Calculated properties

Compound, Symmetry, System, Functional, Remark, Result, lab value
PbSnO3, Fd-3m, -, r2SCAN+rVV10, -, calculated band gap 0.00 eV, "band gap 2.8 eV (powder, UV-vis diffuse reflectance)"
2H-WSe2, P63/mmc, interstitial Ni, r2SCAN+rVV10 with HSE06 band edges, further charges may be stable, number of unpaired spins in charge state +1 1; number of unpaired spins in charge state 0 0.00, -
KYO2, R-3m, -, r2SCAN shifted to the HSE06 gap, -, no(589 nm) 1.85; refractive index n in the crystallographic c direction at λ = 589 nm 1.78, -
Ba2S3, I4_1md, -, derived from HSE06 and from an estimate of the branch point (r2SCAN), -, shifted CNL position E_CNL − EV 1.587 eV, -